Calculated properties

Task: estimate the HSE06+D3 result for BaFe$_2$Se$_3$ (Pnma).
Answer: calculated band gap 1.97 eV
In the lab, it shows a band gap of 0.25 eV (single crystal, 300 K, optical conductivity onset from reflectivity).

Q: What does DFT (r2SCAN) give for ScCu$_4$Cd (F$\bar{4}$3m)?
A: The E$_f$ is -0.24 eV atom⁻¹.

Q: What does DFT (r2SCAN) give for LaCu$_3$Al$_2$ (Cmcm)?
A: The La 5d orbital occupancy per atom is 2.2, the lanthanum 5d band centre (filled states only, Fermi level at zero) is -2.22 eV, the La 4f orbital occupancy per atom is 0.2, the lanthanum 4f band centre (filled states only, Fermi level at zero) is -1.82 eV, the Cu 3d orbital occupancy per atom is 9.7 and the copper 3d band centre (filled states only, Fermi level at zero) is -3.38 eV.

Q: What does a dielectric-dependent hybrid + SOC give for SrHf0.5Ti0.5O3/PbSnO3 on SrHf0.5Ti0.5O3(001) (remark: this method failed a lab check: barrier for electrons)?
A: The conduction band offset E$_c$(PbSnO$_3$) − E$_c$(SrHf$_{0.5}$Ti$_{0.5}$O$_3$) is -0.969 eV.